Calculated properties

With HSE, we obtain for intermetallic Hf<sub>2</sub>VW [Fm-3m] an average volume per atom of 18.6 Å³/atom.

With MACE-MPA-0 (machine-learned potential), we obtain for intermetallic Ni<sub>3</sub>InSn<sub>2</sub> [P6/mmm] an average volume per atom of 17.5 Å³/atom.

With PBEsol+D3(BJ), we obtain for CsSnSb [P63mc] an average volume per atom of 38.0 Å³/atom.

Calculations on intermetallic Ni<sub>3</sub>Cu<sub>4</sub>Zn [C2/m] with r²SCAN yield an average volume per atom of 11.2 Å³/atom.

Calculations on intermetallic RhIr<sub>2</sub>Ga<sub>6</sub> [P-3m1] with r²SCAN yield an average volume per atom of 16.8 Å³/atom.

With r²SCAN, we obtain for the calcium magnesium telluride Ca<sub>4</sub>MgTe<sub>5</sub> [R-3m] (at 3 GPa) an average volume per atom of 29.4 Å³/atom.

Calculations on intermetallic HfZr<sub>6</sub>In [P-6m2] with r²SCAN yield an average volume per atom of 22.9 Å³/atom.

With HSE, we obtain for Lu<sub>3</sub>GeV<sub>8</sub>O<sub>24</sub> [P1] an average volume per atom of 11.5 Å³/atom.

With r²SCAN, we obtain for the nickel ruthenium silicide NiRuSi<sub>2</sub> [P2<sub>1</sub>] an average volume per atom of 12.0 Å³/atom.

Calculations on the niobium cobalt phosphide NbCoP [Pnma] with r²SCAN yield an average volume per atom of 12.7 Å³/atom.

Calculations on SrAg4 [I4/mmm] (+0.8% biaxial strain in the (100) plane) with AM05 yield an average volume per atom of 22.7 Å³/atom.

With GGA-PBEsol, we obtain for the cesium rubidium palladium selenide CsRbPdSe<sub>2</sub> [C2/m] (C2/m order with 71% unlike pairs) an average volume per atom of 30.0 Å³/atom.

With r²SCAN, we obtain for CdGe<sub>2</sub>O<sub>5</sub> [P-1] an average volume per atom of 11.2 Å³/atom.

With r²SCAN, we obtain for Na2CrPuSe4 [P2/m] an average volume per atom of 23.9 Å³/atom.

With r²SCAN+rVV10, we obtain for hexagonal phosphorus pentoxide an average volume per atom of 13.6 Å³/atom. As measured, P4O10 (R3c) has a volume of 14.59 Å³/atom (diffraction).

With r²SCAN+rVV10, we obtain for the magnesium indium antimonide MgIn<sub>2</sub>Sb<sub>2</sub> [R-3m] an average volume per atom of 29.7 Å³/atom.

With r²SCAN, we obtain for intermetallic TiNi<sub>6</sub>Al<sub>5</sub> [Immm] an average volume per atom of 12.0 Å³/atom.

Calculations on Ca<sub>3</sub>PBr<sub>3</sub> [Pm-3m] (-0.5% uniaxial strain along [001]) with WC yield an average volume per atom of 27.9 Å³/atom.

With r²SCAN, we obtain for HfPdAs2 [P4/nmm] an average volume per atom of 17.3 Å³/atom.

With SOGGA11, we obtain for zinc-blende magnesium selenide [F-43m] an average volume per atom of 28.1 Å³/atom.

With r²SCAN, we obtain for Fe6ZnSi [P4/mmm] (remark: doubtful: it relaxed to a cell whose proportions differ from the given one's by over 8%) an average volume per atom of 11.7 Å³/atom.

With MS2, we obtain for IGZO [R3m] an average volume per atom of 11.7 Å³/atom.

Calculations on KAgCdS2 [P2/c] with r²SCAN yield an average volume per atom of 26.4 Å³/atom.

With HSE06+D3, we obtain for SrBiO2Br [Cmcm] an average volume per atom of 20.0 Å³/atom. Experiment gives it a volume of 20.88 Å³/atom (diffraction).